Simulation summary

compound  symmetry  case  functional  remark  result  measured
RhAs$_{2}$  P2$_{1}$/c  substitutional P on the As site, at (0.16, 0.13, 0.82), Wyckoff 4e, for the growth condition that minimizes the defect's E$_{f}$  r²SCAN with HSE06 band edges  -  ΔH$_{f}$ (E$_{F}$ = E$_{VBM}$ + E$_{g}$/2) 0.04 eV  -
Ti2.5Sc2.5Ge4  Pnma  random alloy  DFT (r2SCAN)  -  average volume per atom 17.8 Å^3/atom  -
Ba3SrBr8  I4/mmm  -  r²SCAN+rVV10  -  5p orbital population per Ba atom (occupied states) 6.0; VBM-referenced center of mass of the occupied Ba 5p partial DOS -11.14 eV; 4p orbital population per Br atom (occupied states) 5.8; VBM-referenced center of mass of the occupied Br 4p partial DOS -1.18 eV  -
LiInMo$_{3}$O$_{8}$  P3m1  In on the Mo site  r²SCAN with HSE06 band edges  further charges may be stable  PL band width W(300 K) for hole capture by the -1 state 0.51 eV  -
Zr$_{4}$AuC$_{2}$  Cmcm  -  DFT (r2SCAN)  -  ε$_{2}$ at 3 eV excluding the intraband (Drude) term 11; ε$_{2}$ at 5 eV excluding the intraband (Drude) term 8.9  -
MoNiP$_{2}$  P6$_{3}$/mmc  -  DFT (r2SCAN)  -  average volume per atom 13.4 Å^3/atom  -
K5AlO4  P21/c  -  DFT (r2SCAN)  -  E$_{f}$ -1.88 eV atom⁻¹  -
CaIn$_{5}$O$_{8}$  F$\bar{4}$3m  temperature: 300  PET-OMAD, anharmonic (SCPH), on a structure that the potential relaxed and DFT didn't  -  static ω$_{min}$ in the supercell (SCPH, ML potential, T = 300 K) 55 1/cm; static frequency of the softest cell-doubling mode at room temperature (SCPH, machine-learned potential) 55 1/cm; anharmonicity measure σ including zero-point motion at room temperature from SCPH with a machine-learned potential 0.31; SCPH phonon free energy at room temperature using a machine learning interatomic potential 19.6 meV atom⁻¹; SCPH stabilisation temperature with a machine-learned force field 0.0 K; lattice anharmonicity σ at room temperature (SCPH with a machine-learned force field, zero-point effects omitted) 0.30  -
CaTiO$_{3}$  R$\bar{3}$c  -  DFT (r2SCAN)  -  principal EFG component V$_{zz}$ at the Ca site 2.85 ×10²¹ V/m²; asymmetry parameter η of the Ca EFG tensor 0.00; Ca quadrupolar coupling constant C$_{Q}$ (absolute value) 2.81 MHz; highest ν$_{NQR}$(Ca) 0.602 MHz; principal EFG component V$_{zz}$ at the Ti site 0.90 ×10²¹ V/m²; asymmetry parameter η of the Ti EFG tensor 0.00  CaTiO3 (Pnma): field gradient asymmetry 0.75 (for Ca, by solid-state nuclear magnetic resonance, on a powder), quadrupole coupling 2.09 MHz (for Ca, for ⁴³Ca, by solid-state nuclear magnetic resonance, on a powder)
CsKAg$_{2}$ZrS$_{4}$  P2  -1.2% isotropic strain within the (010) plane  DD-RSH-CAM  -  calculated energy gap 3.83 eV  -
Sr3Al2MoO9  P-3m1  holes  r²SCAN with spin–orbit coupling  -  Seebeck coefficient S at T = 600 K and doping concentration 1e+18 cm⁻³ 765 uV/K; Seebeck coefficient S at T = 600 K and doping concentration 1e+19 cm⁻³ 568 uV/K; Seebeck coefficient S at T = 600 K and doping concentration 1e+20 cm⁻³ 374 uV/K; Seebeck coefficient S at T = 600 K and doping concentration 1e+21 cm⁻³ 205 uV/K  -
cubic SrTiO$_{3}$(100) covered by monoclinic ZnAs$_{2}$(100)  -  -  r²SCAN+rVV10 with HSE06 band edges  -  valence band offset (ZnAs$_{2}$ relative to SrTiO$_{3}$) 2.87 eV; conduction band offset (ZnAs$_{2}$ relative to SrTiO$_{3}$) 0.413 eV  -
Ba$_{2}$Cu$_{2}$O$_{5}$(100) surface  Pna2$_{1}$  top layer O (out of BaO), then Cu, Ba (out of BaO) and O  DFT (r2SCAN)  -  surface energy γ 1.08 J m⁻²  -
C15 ScIr$_{2}$  -  -  hybrid DFT (HSE06)  -  average volume per atom 16.5 Å^3/atom  volume 16.53 Å³/atom (diffraction)
NbMoB$_{2}$  Amm2  -  DFT (r2SCAN)  -  C44 224 GPa; C55 194 GPa; C66 246 GPa  -
ScTaPt$_{2}$Sn$_{2}$  Pmn2$_{1}$  -  DFT (r2SCAN)  -  E$_{f}$ -0.91 eV atom⁻¹  -
CuGaGeTe4  I-4  (101) surface, ending in Te over Ge, from the bulk band edges  hybrid DFT (HSE06)  -  surface ionisation energy 5.58 eV  -
Sc$_{3}$IrAl$_{3}$Si$_{2}$  P$\bar{6}$2m  -  DFT (r2SCAN)  -  λ at the reflectance dip 510 nm; reflectance at the dip minimum 44 %  -
C$_{16}$H$_{30}$Si$_{2}$  P$\bar{1}$  -  r²SCAN+rVV10  -  mean atoms-in-molecules (AIM) charge on Si 2.92 e; mean atoms-in-molecules (AIM) charge on C -0.40 e; mean atoms-in-molecules (AIM) charge on H 0.02 e  -
SnHg$_{3}$Se$_{4}$  I4/mmm  -  DFT (r2SCAN)  -  density of states within about 0.2 eV of the Fermi energy 0.247 states/eV per atom  -
La$_{2}$SiO$_{4}$Se  Pbcm  Se on the O site, at (0.45, 0.23, 0.62), Wyckoff 8e, for the growth condition that minimizes the defect's E$_{f}$  r²SCAN with HSE06 band edges  further charges may be stable  charge-state +2 formation energy (E$_{F}$ at the VB maximum) 1.86 eV; charge-state +1 formation energy (E$_{F}$ at the VB maximum) 2.04 eV; charge-state 0 formation energy (E$_{F}$ at the VB maximum) 2.71 eV; charge-state -2 formation energy (E$_{F}$ at the VB maximum) 9.92 eV  -
Hf$_{3}$MnB$_{7}$  Cmcm  -  DFT (r2SCAN)  -  total magnetic moment per atom 0.15 μB per atom  -
Ba$_{2}$Ir$_{3}$InSn$_{4}$  P$\bar{4}$m2  -  DFT (r2SCAN)  -  5p orbital population per In atom (occupied states) 2.2; In 5p-band center vs. E$_{F}$ (occupied states) -3.76 eV; 5s orbital population per Sn atom (occupied states) 1.4; Sn 5s-band center vs. E$_{F}$ (occupied states) -7.63 eV; 5p orbital population per Sn atom (occupied states) 2.8; Sn 5p-band center vs. E$_{F}$ (occupied states) -3.07 eV  -
LiCe$_{2}$Cl$_{6}$  P2$_{1}$/c  -  r²SCAN+U  -  E$_{f}$ -2.50 eV atom⁻¹  -